Calculated properties

trigonal Ti₃SeCl₇ (P3, no. 143), at 300 K
functional: r2SCAN+U+rVV10
size of cubic forces relative to harmonic forces in per cent for classical thermal motion: 19
Γ_4ph as a percentage of Γ_total for heat-carrying phonons: 8
Wigner coherence term as a percentage of total κ_L: 5

fcc platinum(311), 4.7 Å film
functional: HSE12s
electron work function: 5.99 eV
measured: Pt (Fm-3m): work function = 5.36 eV (average value)

rhombohedral ZrSe₂ (zirconium diselenide) (R3̄m, no. 166)
functional: r2SCAN+rVV10 shifted to the HSE06 gap
long-wavelength limit of the optical refractive index n_∞: 3.14
ε_∞: 9.88
index of refraction n for 589 nm light: 4.21
Δn(λ → ∞): 0.595
birefringence (λ = 589 nm): 1.123
E_onset (direct absorption, α = 1/μm): 1.82 eV

hexagonal Rb₃AgF₈ (P6₃mc, no. 186)
functional: r²SCAN
Ag magnetic moment: -0.15 μB

monoclinic RbTlIn₂Cl₄ (P2/m, no. 10), +2.4% biaxial strain in the (010) plane
functional: r²SCAN
lowest optical phonon frequency at Γ (imaginary shown as negative): -62.64 cm^-1
mean electronic dielectric constant ε_∞: 3.755
directionally averaged long-wavelength refractive index: 1.938

monoclinic NiV₂O₆ (nickel metavanadate) (C2/m, no. 12)
functional: r2SCAN+U
magnetic moment per atom: 0.00 Bohr magnetons per atom

rhombohedral Be₂(BO₃)I (R3̄c, no. 167)
functional: r2SCAN shifted to the HSE06 gap
E_onset (direct absorption, α = 1/μm): 5.06 eV
theoretical blueshift of the absorption onset from the bandgap: 0.10 eV
E_onset (direct absorption, α = 10/μm): 5.93 eV
direct absorption coefficient at 589 nm: 0.00 per μm
ideal PCE at 0.5 μm absorber thickness (direct transitions only): 0.0 %

triclinic C₆H₁₈CoHgN₄S₅Sb₂ (P1̄, no. 2)
functional: r2SCAN+rVV10
Co spin moment magnitude (with SOC): 2.41 μB

Si (P21/m), at 4 GPa
functional: r²SCAN
atomic volume: 19.9 Å3/atom
measured: Si (Fd-3m) at ambient pressure: volume = 20.02 Å³/atom (298 K, diffraction)

trigonal Fe₂Ni₃Ga (P3̄m1, no. 164)
functional: r²SCAN
theoretical electronic band gap: 0.00 eV

cubic Zn₄P₆ON₁₂ (I4̄3m, no. 217), sulfur dopant on a nitrogen site (S_N), in equilibrium with the phases into which the crystal would decompose
functional: r2SCAN with HSE06 band edges
remark: further charges may be stable
energy of defect formation with the Fermi level at the gap centre: 4.91 eV

orthorhombic Pd₇SnGe₂ (Fmmm, no. 69), silver dopant on a palladium site (Ag_Pd) (11-fold site), 1 in 21
functional: PBEsol
substitution energy: 0.97 eV

orthorhombic Mn₂Al₅(010) (Cmcm, no. 63), slab: large
functional: r²SCAN
E_ads(H) from r2SCAN: 0.03 eV
E_ads(N) from r2SCAN: -0.97 eV
r²SCAN adsorption energy difference ΔE_H* − ΔE_N*: 1.01 eV

orthorhombic Sc₂HfRh₃Si₃ (Amm2, no. 38)
functional: r²SCAN
ε″ (interband, 3 eV): 19
ε″ (interband, 5 eV): 8.6

Fe₈₁Si₅B₁₄ glass (at.%)
functional: r²SCAN
remark: a learned potential made the glass; this method failed its lab check
vibrational thermal conductivity at 300 K: 0.92 W m⁻¹ K⁻¹

wolframite-type magnesium molybdate
functional: HSE06
atomic volume: 10.8 Å3/atom
measured: MgMoO4 (C2/m): volume = 13.23 Å³/atom (293 K, diffraction)

orthorhombic Ti₃GeO₈ (C222, no. 21), p-type transport
functional: r2SCAN+SOC
maximum power factor per unit relaxation time (PF/τ) at 300 K: 14 ×10¹⁰ W/(m K² s)
maximum power factor per unit relaxation time (PF/τ) at 600 K: 36 ×10¹⁰ W/(m K² s)
maximum power factor per unit relaxation time (PF/τ) at 900 K: 53 ×10¹⁰ W/(m K² s)

Ho2Ru3Ge5 (Ibam)
functional: r²SCAN
shortest Ru–Ge bond length: 2.40 Å
shortest Ho–Ge bond length: 2.97 Å

pyrite-type osmium disulfide
functional: HSE06, corrected for spin-orbit coupling
theoretical electronic band gap: 0.98 eV
measured: optical gap = 2.0 eV (300 K, direct)

double perovskite Sr₂InSbO₆
functional: r²SCAN
ε_∞: 3.94
ionic dielectric constant: 11.4
optical index n: 1.99
optical birefringence: 0.008
sub-gap reflectivity R: 0.109
optical polarizability: 15.8 Å³ per formula unit

monoclinic La₃Si₂O₈Cl (C2/c, no. 15), at 300 K
functional: r²SCAN
ω at 50% κ_ph accumulation: 62 cm^-1
ω at 90% κ_ph accumulation: 414 cm^-1

tetragonal CS₂ (carbon disulfide) (P4₂/mnm, no. 136), at 1.5 GPa
functional: HISS
theoretical electronic band gap: 3.52 eV

CaZrO3 (R-3), (10-14) surface, ending in O over 2 O, from the bulk band edges
functional: r²SCAN
surface electron affinity χ: 1.46 eV

triclinic C₁₅H₁₀N₄O₂ (P1̄, no. 2)
functional: r2SCAN+rVV10
valence-band separation E_v1 − E_v2: 0.15 eV